Computed values

formula	symmetry	case	theory	result	lab value
BaSiF6	R-3m	-	r²SCAN	density ρ 4.44 g/cm³; atomisation energy per atom 5.34 eV per atom	density = 4.29 g/cm³ (294 K)
Tl2I3Br	I4mm	gap: HSE06, wavelength: 1550, thickness: 500	r2SCAN+rVV10 with independent particles and HSE06's gap, at 1550 nm	n at 1550 nm (for ħω < direct E_g) 2.58; refractive-index anisotropy Δn at 1550 nm (when below the direct energy gap) 1.099	-
HgZn2S2Te	P3m1	-	r²SCAN	hole effective mass (harmonic mean over directions) 0.195 m_0	-
ZrNF (zirconium nitride fluoride)	P21/c	-	r2SCAN+rVV10	magnetization M 0.00 μB per atom	-
alpha′-Ag3In	Pm-3m	at 7.5 GPa	PET-OMAD-S (machine-learned potential)	VRH shear modulus G 30.47 GPa; isotropic Young's modulus in the Voigt–Reuss–Hill (VRH) scheme 85.19 GPa; elastic tensor component C11 157.9 GPa; elastic tensor component C12 129.5 GPa; elastic tensor component C44 50.44 GPa; ν (Hill average) 0.398	Ag3In (alloy, P63/mmc) at ambient pressure: Young's modulus = 82.3 GPa (303 K, nanoindentation)
B2 CaPd	-	-	PET-OMAD-S (machine-learned potential)	average volume per atom 20.8 Å3/atom	-
BP	Fm-3m	-	MS2	ΔE_f 0.76 eV per atom	BP (cubic, F-43m): formation enthalpy = -115.5 kJ/mol (298 K)
TlSbSe2	R3m	-	r²SCAN	ΔE_f -0.38 eV per atom	-